Simulation summary

F3PbRb [R3c] | HSE06 | calculated lowest direct bandgap: 5.51 eV | ρ: 5.42 g/cm^3 | energy relative to the most stable decomposition products: -20 meV/atom
ClOSb [P2_1/c] | r2SCAN | mean atomic volume: 23.0 A^3/atom [measured: volume 22.66 Å³/atom (diffraction)]
β-BeO | PBEsol | a: 4.611 Å | unit-cell edge length c: 2.690 Å | ρ: 2.905 g/cm^3 | mean nearest-neighbor separation: 1.618 Å | minimum first-shell distance around Be: 1.618 Å | longest Be–X distance (X = first-shell neighbor): 1.671 Å [measured: a = 4.75, c = 2.74 Å (β, high-temperature phase, prepared at 2100 C, X-ray diffraction), density 2.69 g/cm³ (rutile, high-temperature form, above about 2050 C)]
Al2CuPt [P3m1] | PET-MAD-S 1.6 (machine-learned potential) (remark: without LO-TO splitting) | highest-frequency Γ mode without LO–TO splitting: 379 cm⁻¹
NaO8V3 [P2_1/m] | PBE+U | highest spin moment of any atom: 0.000 μ_B
H5LaNi2 [Cmm2] | r2SCAN | ρ: 5.79 g/cm^3 | energy relative to the most stable decomposition products: 50 meV/atom | cohesive energy of the solid: 3.53 eV/atom | DOS at E_F: 0.35 per eV per atom
Al2CuY [Cm] | r2SCAN | ρ: 4.79 g/cm^3 | cohesive energy of the solid: 4.30 eV/atom | DOS at E_F: 0.44 per eV per atom
CNbSi [P4/nmm] | PBEsol | c-axis resistivity–mean free path product: 4.076 10⁻¹⁶ Ω m²
AlO4Ta [I4_1md] | LDA (remark: doubtful: it includes the strain energy of another functional's geometry) | formation energy: -3.32 eV/atom
AlHO2 [Pmn2_1] | WC | calculated bandgap: 6.06 eV
Cd2AsP3 [Pc] | HSE06 | calculated lowest direct bandgap: 2.22 eV
BeZnS2 [P3m1] | PBEsol (remark: doubtful) | n_e − n_o: 0.065